Fm-3m Ir(110) on Cmcm ZrSi2(021), fit 4
functional: r2SCAN+rVV10
ideal work of separation (W_sep): 5.01 J/m^2
closest atomic contact across the interface: 2.21 Å
contact potential difference Φ(Ir) − Φ(ZrSi2): 0.155 eV

F8NiPt2 (C2/m, monoclinic)
functional: HSE06
maximum absolute local magnetic moment on Ni (atomic-sphere integration): 1.75 μB
maximum absolute local magnetic moment on Pt (atomic-sphere integration): 0.51 μB

Ga2PbS4 (Fddd, orthorhombic)
functional: HSE06
theoretical bandgap: 3.24 eV
experiment: band gap 2.85 eV (single crystal, 300 K, optical absorption)

Sr4Fe3WO12 (P4/mmm)
functional: r2SCAN+U
average electron effective mass: 0.95 m_e

BiGa2Al(BO3)4 (C2)
functional: r2SCAN
Frohlich constant for electrons: 3.22
polaronic binding energy of a conduction electron: 213 meV
polaron mass for electrons: 2.1 m_e
Fröhlich electron-phonon coupling parameter for holes: 4.31
stabilisation energy of the hole polaron: 290 meV
polaronic hole mass: 5.3 m_e

As3GaIn4P2 (Imm2, orthorhombic), ε_biax = +3% in the (001) plane, all other strains zero
functional: PBEsol
theoretical bandgap: 0.00 eV

glaserite-type K3NaO8Se2, hole transport
functional: r2SCAN + SOC
remark: The holes are so heavy that they may hop rather than move in bands, which the calculation assumes
thermoelectric power (TEP) at 300 K with doping of 1e+18 per cubic centimetre: 818 uV/K
thermoelectric power (TEP) at 300 K with doping of 1e+19 per cubic centimetre: 620 uV/K
thermoelectric power (TEP) at 300 K with doping of 1e+20 per cubic centimetre: 422 uV/K
thermoelectric power (TEP) at 300 K with doping of 1e+21 per cubic centimetre: 224 uV/K

La12Ni6Te (Im-3)
functional: r2SCAN
theoretical bandgap: 0.00 eV